Formula	Space group	System	Functional	Remark	Result	experimental value
Li4BiNiO6	C2	-	r2SCAN+U shifted to the HSE06 gap	-	calculated optical absorption onset relative to E_g 0.13 eV; E_onset (direct absorption, α = 10/μm) 3.38 eV; α_direct at λ = 589 nm 0.00 per μm; theoretical maximum power conversion efficiency of a 0.5 μm thick solar cell from direct absorption 7.2 %	-
wurtz-kesterite Ag2CdSnS4	-	H_i center, in the growth regime where the defect forms most readily	r2SCAN+rVV10 with HSE06 band edges	-	defect formation energy with E_F halfway between the VBM and CBM 1.04 eV	-
V6MnAl	Amm2	-	r2SCAN	-	formation energy from the elements -0.1 eV atom⁻¹	-
CaRhAs	I4/mmm	-	r2SCAN	-	main component V_zz of the EFG tensor at Ca -0.85 ×10²¹ V/m²; asymmetry parameter of the electric field gradient at Ca 0.00; magnitude of the Ca quadrupole coupling constant 0.842 MHz; highest zero-field quadrupole resonance frequency of the Ca nuclei 0.180 MHz; main component V_zz of the EFG tensor at Rh 2.17 ×10²¹ V/m²; asymmetry parameter of the electric field gradient at Rh 0.78	-
Ni2Ge	Pmmn	-	r2SCAN	-	real part of the dielectric function at 633 nm -6.1; optical dielectric constant (imaginary part, 633 nm) 21	-
Ta6NbW3	P21/m	-	r2SCAN	-	Bader volume averaged over Ta sites 16.3 Å³; Bader volume averaged over Nb sites 16.8 Å³; Bader volume averaged over W sites 19.5 Å³	-
Sc4Ru5Ga	P4/mmm	-	r2SCAN	-	interband contribution to ε_2 at 3 eV 13; interband contribution to ε_2 at 5 eV 12	-
Li2CaGeSe2S2	Fmm2	-	HSE06	-	mass per unit volume 3.391 g/cc; mean nearest-neighbour distance 2.421 Å; a-axis lattice constant 9.233 Å; unit cell dimension b 9.568 Å; cell parameter along the c axis 7.730 Å; Ca-site bond length averaged over the 8 nearest neighbours 3.145 Å	-
MgZn(SO4)2	P2_1/c	-	r2SCAN	-	magnitude of the Zn quadrupole coupling constant 25.2 MHz; highest zero-field quadrupole resonance frequency of the Zn nuclei 6.80 MHz; main component V_zz of the EFG tensor at S -0.97 ×10²¹ V/m²; asymmetry parameter of the electric field gradient at S 0.94; magnitude of the S quadrupole coupling constant 1.62 MHz; highest zero-field quadrupole resonance frequency of the S nuclei 0.921 MHz	-
Zr2Co3Ni	R-3m	-	r2SCAN	-	mean-field critical temperature 1040 K; Curie-Weiss temperature θ_CW 1040 K; energy span of the magnon dispersion 780 meV	-
LuNbO4	F-43m	-	PBEsol+D3(BJ)-ATM	-	CBM effective mass 1.07 mₑ	-
Fr2UTe4	I4/mmm	-	HSE06	-	calculated energy gap for one spin direction 1.69 eV	-
SnGe5Si2	P3m1	As_Si center (site 4 of 4), 1/12 substitution	PET-OMAD-S (machine-learned potential)	-	energy of substitution 0.4 eV	-
FeRh2Zn	Fm-3m	-	r2SCAN	-	interband contribution to ε_2 at 3 eV 18; interband contribution to ε_2 at 5 eV 6.0	-
BaTiIrO6	P312	calculated at 300 K	r2SCAN	-	lattice contribution to the thermal conductivity parallel to a 3.9 W/m-K; lattice thermal conductivity along [010] 3.9 W/m-K; lattice part of the thermal conductivity along c 2.2 W/m-K	-
HfPd2Pt	Cmcm	-	r2SCAN	-	main component V_zz of the EFG tensor at Hf -8.11 ×10²¹ V/m²; magnitude of the Hf quadrupole coupling constant 660 MHz; highest zero-field quadrupole resonance frequency of the Hf nuclei 141 MHz; main component V_zz of the EFG tensor at Pd 7.54 ×10²¹ V/m²; asymmetry parameter of the electric field gradient at Pd 0.26	-
Sr-åkermanite (Sr2MgSi2O7)	P-42_1m	-	r2SCAN	-	volume 14 Å³ per atom	volume = 13.81 Å³/atom (293 K, diffraction)
ErSeI	Pmmn	calculated at 300 K	r2SCAN+rVV10	-	intragrain lattice thermal conductivity along a for a grain size of 100 nm 3.0 W/m-K; phonon thermal conductivity in the b direction inside one 100 nm grain 2.6 W/m-K; intragrain lattice thermal conductivity along c for a grain size of 100 nm 0.42 W/m-K	-
HgZnSe2	R3m	-	MACE-MPA-0 (machine-learned potential)	-	lowest optical-branch frequency at the BZ center (negative for an imaginary mode) 18.51 cm⁻¹	-
PdIn6	P4/mmm	-	HSE06	-	DOS within ~0.4 eV of E_F 0.395 states/eV per atom	-
HfTiAuN	Cmcm	-	r2SCAN	-	calculated E_gap 0.0 eV	-
YZnGa3	C2	-	r2SCAN	elastically unstable	C11 129 GPa; C12 45.0 GPa; C13 62.3 GPa; C22 130 GPa; C23 64.4 GPa; C33 139 GPa	-
Cu2SiSe1.875S1.125	Cc	random alloy	r2SCAN	-	alloy formation energy relative to the end members 8.4 meV per atom; Ω (regular solution model) 0.072 eV per shared site; mass per unit volume 4.84 g/cc; relative volume deviation from Vegard's law -0.1 %	-
CuHg2GaTe4	I-42m	-	PET-OMat-S (machine-learned potential)	-	bulk modulus 39 GPa	-
Ti6Pd5Sb	Cmmm	-	r2SCAN	-	calculated E_gap 0.0 eV	-
YHf2N3	P-3m1	-1% uniaxial strain along [0001]	PBEsol	without LO-TO splitting	ω_max(Γ) 539 cm⁻¹	-
Mn3Pd12Ga	P4/mmm	-	r2SCAN	-	main component V_zz of the EFG tensor at Ga -0.63 ×10²¹ V/m²; asymmetry parameter of the electric field gradient at Ga 0.00; magnitude of the Ga quadrupole coupling constant 2.60 MHz; highest zero-field quadrupole resonance frequency of the Ga nuclei 1.30 MHz	-
YSiSe3	P21/c	-	r2SCAN	-	E_hull 28 meV per atom; cohesion energy 4.58 eV atom⁻¹; mass per unit volume 4.79 g/cc	-
C19H14BrNO5	P2_1	-	r2SCAN+rVV10	-	main component V_zz of the EFG tensor at N -3.23 ×10²¹ V/m²; asymmetry parameter of the electric field gradient at N 0.19; magnitude of the N quadrupole coupling constant 1.59 MHz; highest zero-field quadrupole resonance frequency of the N nuclei 1.27 MHz; main component V_zz of the EFG tensor at Br 74.8 ×10²¹ V/m²; asymmetry parameter of the electric field gradient at Br 0.13	-
Bi3MgZn2O8	P-1	-	HSE06	-	largest absolute integrated magnetization in any O atomic sphere 0.16 μ_B; largest absolute integrated magnetization in any Bi atomic sphere 0.12 μ_B	-
BiMgZnInO6	R3	-	r2SCAN	-	bulk modulus 156 GPa	-
C16H12Ag2N8	P-1	-	r2SCAN+rVV10	-	C11 24.8 GPa; C12 15.3 GPa; C13 17.4 GPa; C22 41.3 GPa; C23 13.6 GPa; C33 19.4 GPa	-